DFT results

Cs2LiNbSe4 [Fddd]; r2SCAN+rVV10; Se-site V_zz 1.10 ×10²¹ V/m²; EFG asymmetry parameter η at the Se site 0.21
O12V5 [C2]; HSE06; high-frequency dielectric constant 4.29; index of refraction (n) 2.07; double refraction 0.190; reflectance R (hν < E_g) 0.122; optical polarizability 29.6 Å³ per formula unit
AlNbTa6 [Cmmm]; r2SCAN; ε′(633 nm) -7.3; imaginary part of the dielectric function at 633 nm 22
SrMnGe [P4/nmm], -1% uniaxial strain along [001]; AM05; density of states within about 0.2 eV of the Fermi energy 0.651 states/eV per atom; degree of spin polarisation around E_F -34.62 %; largest single-site spin moment (m_max) 2.242 Bohr magnetons [experimental value: unstrained SrMnGe (P4/nmm): ordered moment 3.29 μB (powder, for Mn, neutron diffraction)]
KNH2SO3 [Pbcm]; r2SCAN; mean atomic volume 13 Å³/atom
O2SeTb2 [P-3m1]; r2SCAN (remark: 4f levels left out); energy above the hull (EAH) 0.0 meV atom⁻¹; volumetric mass density 8.13 g/cm3
(NO2)RuF6 [Cmmm]; HSE06; theoretical band-gap energy 3.9 eV
Li4NaO5Ta [C2/m]; r2SCAN; conduction-band effective mass along b 0.53 m0; electron effective mass at 26° from [101] 1.6 m0; electron effective mass at 2° from [10−1] 19 m0
Ge4Rh2Sc3 [C2/m]; r2SCAN; Rh-site V_zz 4.73 ×10²¹ V/m²; EFG asymmetry parameter η at the Rh site 0.80
W4ReMo3Sn4 [Amm2], +1.5% biaxial strain in the (100) plane; r2SCAN; mean atomic volume 19 Å³/atom
AgMo6Te6 [C2/m]; r2SCAN+rVV10; bulk modulus B 38 GPa
O13P3W2(001) slab [P-1], top layer O, then O and WO2, from the bulk band edges; HSE06; surface ionization potential (IP) 7.5 eV